Within HSEsol, chalcopyrite AlCuS2 is found to have a net spin moment of 0.00 Bohr magnetons per atom.
AgO3Ta [R-3c] was studied in HSEsol, where its net spin moment equals 0.00 Bohr magnetons per atom.
Within r²SCAN, CuO9P3 [Cc] is found to have a net spin moment of 0.15 Bohr magnetons per atom.
Within r2SCAN+U, Cs2Cu2P6O18·8H2O [P-1] is found to have a net spin moment of 0.02 Bohr magnetons per atom.
Within r²SCAN, CrCu16Ga15S8Se24 [P1] (remark: the magnetic order is undecided) is found to have a net spin moment of 0.05 Bohr magnetons per atom.
Ta6Ti2V [C2/m] was studied in r²SCAN, where its net spin moment equals 0.00 Bohr magnetons per atom.
Within r²SCAN, Cs2(PF6)F2 [C2/m] is found to have a net spin moment of 0.09 Bohr magnetons per atom.
Within r²SCAN, CuKMnSe3 [P2_1/m] is found to have a net spin moment of 0.53 Bohr magnetons per atom.
Within r²SCAN, Bi2SiTh3 [Fddd] is found to have a net spin moment of 0.00 Bohr magnetons per atom.
Within r2SCAN+U, Tl2Co(SO4)2·6H2O [P21/c] is found to have a net spin moment of 0.10 Bohr magnetons per atom.
Within r2SCAN+U, CoP2O6 [C2/c] is found to have a net spin moment of 0.00 Bohr magnetons per atom.
Within revPBE+D3, delta-MoN [P6_3mc] is found to have a net spin moment of 0.00 Bohr magnetons per atom.
Within r2SCAN+U, Rb3BaNi2F9 [P-3m1] is found to have a net spin moment of 0.00 Bohr magnetons per atom.
Within HSE06, Al2Bi3O9Ru [P-3m1] is found to have a net spin moment of 0.07 Bohr magnetons per atom.
Within r²SCAN, Co2GeRuSi2 [Amm2] is found to have a net spin moment of 0.31 Bohr magnetons per atom.
Y3Zn4Zr [P4/mmm] was studied in r²SCAN, where its net spin moment equals 0.00 Bohr magnetons per atom.
L10 FePd [P4/mmm] was studied in r²SCAN, where its net spin moment equals 1.75 Bohr magnetons per atom. Measurements on Fe0.5Pd0.5 (alloy, Fm-3m) find a saturation moment per atom of 1.586 μB.
Within r²SCAN, F5LiNp [C2/c] is found to have a net spin moment of 0.00 Bohr magnetons per atom.
GaPdV6 [Pm-3] was studied in r²SCAN, where its net spin moment equals 0.00 Bohr magnetons per atom.
Within HISS, FeMn4Ni4Pt [P4mm] is found to have a net spin moment of 2.34 Bohr magnetons per atom.
Li3RhO4 [Cmmm] was studied in HSE06, where its net spin moment equals 0.00 Bohr magnetons per atom.
Within r²SCAN, MoPtV2 [P4/mmm] is found to have a net spin moment of 0.00 Bohr magnetons per atom.
TiMoB [Cmcm] was studied in r²SCAN, where its net spin moment equals 0.00 Bohr magnetons per atom.
CaO6Pb2Ru [R-3] was studied in r²SCAN, where its net spin moment equals 0.20 Bohr magnetons per atom.